DFT results

TiAl2 (P6222) (in the unit cell of TiSi2) was studied in HSE, where its lowest ω_opt(Γ) (< 0 if imaginary) equals -164.9 cm^-1.

Within r2SCAN+rVV10, a-Ta2O5-HfO2-ZrO2 (molar ratio 55:26.4:18.6) (remark: a learned potential made the glass; this method failed its lab check; its conductivities tend to be low) is found to have a thermal conductivity at 100 K from Allen-Feldman theory of 0.368 W/m·K, a thermal conductivity at 150 K from Allen-Feldman theory of 0.498 W/m·K, a thermal conductivity at 200 K from Allen-Feldman theory of 0.594 W/m·K, a thermal conductivity at 250 K from Allen-Feldman theory of 0.665 W/m·K, a thermal conductivity at 400 K from Allen-Feldman theory of 0.788 W/m·K and a thermal conductivity at 500 K from Allen-Feldman theory of 0.828 W/m·K.

HfTe5 (Cmcm) was studied in HSE06 with spin-orbit coupling, where its HSE06 band gap including spin–orbit coupling equals 0.00 eV and its topologically nontrivial band gap calculated with HSE06 equals 0.00 eV.

La2(SO4)3 (R-3c) was studied in r²SCAN, where its distance to the convex hull equals 42 meV/atom, its cohesive energy per atom equals 5.29 eV atom⁻¹ and its crystallographic density Dx equals 2.82 g cm⁻³. Experiment gives La2(SO4)3 (orthorhombic) a density of 3.6 g/cm³.

Na4LiPa3Te8 (R-3m) was studied in r2SCAN+rVV10, where its unsigned on-site spin magnetic moment (Pa, w/ SOC) equals 1.10 μB and its net spin magnetisation including spin-orbit coupling equals 3.76 μB per formula unit.

Within r²SCAN, LiPaU2S4 (P2/m) is found to have an electronic density of states at the Fermi level N(EF) of 0.64 per eV per atom.

Within r2SCAN+rVV10, CoTaSe4 (Pmn21) is found to have a nearest-neighbour bond length d(Co–Se) of 2.36 angstrom and a nearest-neighbour bond length d(Ta–Se) of 2.42 angstrom.

Cu2CSe3 (Cmc21) was studied in r2SCAN+rVV10, where its crystallographic density Dx equals 5.66 g cm⁻³, its signed distance to the hull of all other phases (positive above) equals 383 meV/atom, its cohesive energy per atom equals 3.77 eV atom⁻¹ and its DOS at EF equals 0.11 per eV per atom.

Within HSE, ordered Sn0.6Si0.1Ge0.3 (Imm2) (external pressure of 2 GPa) is found to have a theoretical E_gap of 0.00 eV.

Within r2SCAN+rVV10, AsI3F6 (P-1) is found to have a number of electrons in occupied 4s states per As atom of 0.6, a centre of gravity of the occupied As 4s states with respect to the top of the valence band of -11.21 eV, a number of electrons in occupied 4p states per As atom of 0.9, a centre of gravity of the occupied As 4p states with respect to the top of the valence band of -7.46 eV, a number of electrons in occupied 5p states per I atom of 4.6 and a centre of gravity of the occupied I 5p states with respect to the top of the valence band of -2.08 eV.

Within r²SCAN, CaSnTeO6 (P312) (absolute temperature 600 K) is found to have a κ_lat (a axis) of 5.9 W/m·K, a lattice thermal conductivity along the b axis of 5.9 W/m·K and a LTC along the c-axis of 2.6 W/m·K.

A tin-on-bismuth substitution (SnBi) in BiCuW2O8 (P-1) was studied in HSE, where its (+/−) level relative to the valence band maximum equals 0.91 eV and its (+/−) level's depth below the conduction band minimum equals 1.44 eV.

NaCa3Sb2H (Immm) was studied in r2SCAN+rVV10 shifted to the HSE06 gap, where its theoretical offset of the absorption onset above the band gap equals 0.35 eV, its photon energy at which the direct absorption coefficient reaches 10 μm⁻¹ equals 2.56 eV, its α_dir(589 nm) equals 3.0 per μm and its ideal PCE at 0.5 μm absorber thickness (direct transitions only) equals 18.7 %.

Within r²SCAN, TaPt3 (P21/m) is found to have a real relative permittivity (n² − k²) at 633 nm of 14 and an absorptive part ε2 of the complex permittivity for 633 nm light of 23.

KAgPaSe3 (Cmcm) was studied in r2SCAN+rVV10, where its theoretical Eg^dir equals 0.83 eV and its theoretical band gap including spin-orbit coupling equals 0.68 eV.

The (100) surface of Rb2WO4 (C2/m) (ending in Rb over O) was studied in r²SCAN, where its vertical relaxation of surface rubidium (negative towards the centre of the slab) equals -0.17 angstrom.

La2NiSnN (P21/m) was studied in r²SCAN, where its number of electrons in occupied 5s states per Sn atom equals 1.4, its normalized first moment of the occupied Sn 5s projected density of states about EF equals -7.07 eV, its number of electrons in occupied 5p states per Sn atom equals 3.1, its normalized first moment of the occupied Sn 5p projected density of states about EF equals -1.58 eV, its number of electrons in occupied 2p states per N atom equals 4.0 and its normalized first moment of the occupied N 2p projected density of states about EF equals -3.32 eV.

Within r2SCAN+rVV10, RbAuTe (Pmma) is found to have an E_f of -0.74 eV atom⁻¹.

Sr2MnIr4Ge3 (P-4m2) was studied in r²SCAN, where its density of states at the Fermi energy including spin-orbit interaction equals 0.39 per eV per atom.

Within r2SCAN+rVV10, La4InTe3 (I4/mmm) is found to have a modulus of rigidity of 28.6 GPa, a Young modulus of 73.3 GPa, a Poisson ratio of 0.28, a crystallographic density Dx of 6.40 g cm⁻³, a K of 55.5 GPa and a universal anisotropy index A^U of 2.8.

CdMnTe2 (Pmm2) was studied in AK13 (remark: not the ground state), where its theoretical E_gap equals 1.62 eV. In the lab, CdMnTe2 (alloy, F-43m) shows a band gap of 2.2 eV (293 K, optical absorption edge).

Within r2SCAN+rVV10, Ca3Y2ScTe6 (C2/m) is found to have a theoretical band gap including spin-orbit coupling of 0.00 eV.

a-H5Si95 (ρ = 2.243 g/cm³) was studied in r2SCAN+rVV10 (remark: a learned potential made the glass), where its Young modulus equals 109.523 GPa, its average bond length equals 2.362 angstrom, its formation energy equals 0.263 eV atom⁻¹ and its pressure (−Tr(σ)/3) equals -0.604 GPa.

CaY2O4 (Fd-3m) was studied in HSE, where its theoretical Eg^dir equals 5.93 eV.